DFT results

We ran mBJ on monoclinic KSb5S8 (Pc) and found that its computed excess of the least direct gap over the band gap in mBJ is 0.02 eV.
When T′-CuNd2O4 (I4/mmm) is calculated with r²SCAN, the energy of formation is -2.84 eV/atom.
When rhombohedral Be9Ni2B (R3m) is calculated with r²SCAN, the density is 3.72 g/cm³, the energy above competing phases is -3 meV/atom, the cohesive energy is 4.38 eV/atom and the states at Fermi level is 0.16 per eV per atom.
We ran rev-vdW-DF2 on 1T-PdSe2 and found that its density is 7.35 g/cm³ and its states at Fermi level is 0.453 per eV per atom. As measured, PdSe2 (distorted pyrite-type orthorhombic, Pbca) has a density of 6.77 g/cm³.
When half-Heusler IrTiSb is calculated with r2SCAN+rVV10, the computed band gap is 1.08 eV. Measurements on IrTiSb (F-43m) find an optical gap of 2.4 eV (diffuse reflectance).
We ran r2SCAN+rVV10 on tetragonal Cu3PTe4 (I-42m) and found that its energy of formation is -0.02 eV/atom.
We ran r²SCAN on Cu2Al4Te7 (C2) and found that its density is 4.93 g/cm³, its energy above competing phases is 1 meV/atom and its cohesive energy is 3.40 eV/atom.
When CdZnTe2 (R3m) is calculated with GGA-PBEsol (remark: without LO-TO splitting), the top optical phonon is 176 cm-1.